DFT results

We ran r²SCAN+rVV10 on orthorhombic MoW3Se6Te2 (Pmm2) and found that its computed direct band gap is 1.049 eV.
In the lab, BP (F-43m) shows a smallest direct gap of 4.25 eV (film, photo- and electroreflectance). When wurtzite BP is calculated with DFT-HSE06, the computed direct band gap is 3.634 eV.
In experiments on unstrained LiBaF3 (Pm-3m), the band gap is 9.8 eV. When LiBaF3 (Pm-3m) (+1% uniaxial strain along [001]) is calculated with GW (G0W0@PBE), the computed direct band gap is 9.803 eV.
When CdP4 (P21/c) is measured, the band gap is 0.91 eV. When monoclinic CdP4 (P2_1/c) is calculated with DFT-HSE06, the computed direct band gap is 1.207 eV.
Experiment gives SrS (NaCl structure, Fm-3m) at ambient pressure a smallest direct gap of 4.83 eV (2 K, at X). When rock-salt SrS (Fm-3m) (at 2 GPa) is calculated with GW (G0W0@PBE), the computed direct band gap is 4.472 eV.
When Mg2SiO4 (forsterite, Pnma) is measured, the optical gap is 7.5 eV (single crystal, onset of absorption, possibly excitonic, band gap may be higher, optical transmission). When cubic Mg2SiO4 (Fd-3m) is calculated with HSE06@PBE, the computed direct band gap is 6.956 eV.
We ran DFT-HSE06 on T2-MgAl2C2 (P-3m1) (-0.8% biaxial strain in the (11-20) plane) and found that its computed direct band gap is 3.923 eV.
When beta-TeO3 is calculated with DFT-PBEsol, the computed direct band gap is 1.359 eV.
As measured, unstrained BaS (NaCl type, Fm-3m) has a smallest direct gap of 3.94 eV (single crystal, 2 K, direct gap at X point). When rock-salt BaS (Fm-3m) (+1.5% biaxial strain in the (111) plane, other dimensions held) is calculated with PBE0, the computed direct band gap is 4.194 eV.
We ran HSE06+D3(BJ) on an ultrathin sheet of BiTeCl (uniaxial ε = +1.6% along the shortest lattice translation) and found that its computed direct band gap is 2.431 eV.
As measured, BAs (F-43m) has a smallest direct gap of 4.12 eV (298 K, ellipsometry). We ran SCAN on c-BAs and found that its computed direct band gap is 3.572 eV.
In the lab, unstrained Ga0.25Al0.75As (alloy, F-43m) shows a smallest direct gap of 2.42 eV (300 K, Schottky barrier photoresponse). When GaAl3As4 (P-43m) (on the lattice of InAl3As4) is calculated with DFT-HSE06, the computed direct band gap is 1.842 eV.
In the lab, unstrained CdS (zincblende, F-43m) shows a band gap of 2.4 eV (300 K, direct). We ran PBE0 on zinc-blende CdS (F-43m) (+2% biaxial strain in the (111) plane) and found that its computed direct band gap is 2.700 eV.
We ran PBEsol+SOC on trigonal GaIn2N3 (P-3m1) and found that its computed direct band gap is 0.619 eV.
We ran DFT-HSE06 on tetragonal In2PAs (P-4m2) and found that its computed direct band gap is 0.730 eV.
We ran PBEsol+SOC on half-Heusler PtScSb and found that its computed direct band gap is 0.729 eV.